[hybrid DFT (HSE06)] AsCoP [Pbca]: calculated least direct gap = 1.31 eV, calculated band gap with spin-orbit coupling = 1.20 eV
[r²SCAN+rVV10] C12H12BrP [C2/m]: calculated least direct gap = 3.18 eV
[hybrid DFT (HSE06)] O6SrTeZr [P312]: calculated least direct gap = 4.64 eV
[hybrid DFT (HSE06)] Cs2F3O3SrTa [R3m]: calculated least direct gap = 6.56 eV
[DFT (r2SCAN)] BaSb2O(BO3)2 [P21/m], no spin: calculated least direct gap = 3.92 eV
[hybrid DFT (HSE06)] YBiO3 (yttrium bismuth oxide) [R3c]: calculated least direct gap = 4.53 eV, calculated band gap with spin-orbit coupling = 3.85 eV, calculated least direct gap with spin-orbit coupling = 3.99 eV [observed: YBiO3 (defective fluorite-type cubic, Fm-3m): smallest direct gap 3.6 eV (film, spectroscopic ellipsometry and optical transmission)]
[hybrid DFT (HSE06)] LiBi2PdO6 (lithium bismuth palladium oxide) [R3]: calculated least direct gap = 1.22 eV, calculated band gap with spin-orbit coupling = 1.12 eV
[hybrid DFT (HSE06)] Ba4OP2 [Cmce]: calculated least direct gap = 1.59 eV
[hybrid DFT (HSE06)] MnF3 (manganese fluoride) [P4_2/mnm]: calculated least direct gap = 3.25 eV
[DFT (r2SCAN)] Ba2Cu2CmNbO8 [P4/mmm]: calculated least direct gap = 0.55 eV
[hybrid DFT (HSE06)] K3GdF6 (potassium gadolinium fluoride) [P2_1/c]: calculated least direct gap = 8.34 eV
[hybrid DFT (HSE06)] EuLu2Se4 (europium lutetium selenide) [Pnma]: calculated least direct gap = 1.74 eV [observed: band gap 1.7 eV (optical)]
[DFT (r2SCAN)] TlSc5S8 [C2/m]: calculated least direct gap = 2.02 eV, calculated band gap with spin-orbit coupling = 1.72 eV
[hybrid DFT (HSE06)] SrMnTaO5 (strontium manganese tantalum oxide) [C2/c]: calculated least direct gap = 2.96 eV, calculated band gap with spin-orbit coupling = 2.89 eV
[hybrid DFT (HSE06)] V12O29 (vanadium oxide) [P-1]: calculated least direct gap = 1.46 eV
[hybrid DFT (HSE06)] ClPSe2Sr4 [I4/mmm]: calculated least direct gap = 2.03 eV, calculated band gap with spin-orbit coupling = 2.00 eV
[hybrid DFT (HSE06)] Ra3Sc4O9 (radium scandium oxide) [R-3m]: calculated least direct gap = 5.21 eV, calculated band gap with spin-orbit coupling = 4.99 eV, calculated least direct gap with spin-orbit coupling = 5.11 eV
[hybrid DFT (HSE06)] Sr3Ge2P4 [P21/c]: calculated least direct gap = 1.56 eV, calculated band gap with spin-orbit coupling = 1.50 eV
[hybrid DFT (HSE06)] Ba2CaC6O6N6 [R-3]: calculated least direct gap = 6.06 eV, calculated band gap with spin-orbit coupling = 6.03 eV
[hybrid DFT (HSE06)] BaLa2O4 (barium lanthanum oxide) [P2_1/m]: calculated least direct gap = 4.72 eV
[DFT (r2SCAN)] SrZnOTe [Cmc21]: calculated least direct gap = 2.42 eV, calculated band gap with spin-orbit coupling = 2.29 eV
[r²SCAN+rVV10] LiUCl6 (lithium uranium chloride) [C2]: calculated least direct gap = 1.62 eV, calculated band gap with spin-orbit coupling = 1.37 eV
[hybrid DFT (HSE06)] RbNiAsCl6 [P312]: calculated least direct gap = 3.81 eV
[hybrid DFT (HSE06)] AuLaOSe [P2_1]: calculated least direct gap = 2.14 eV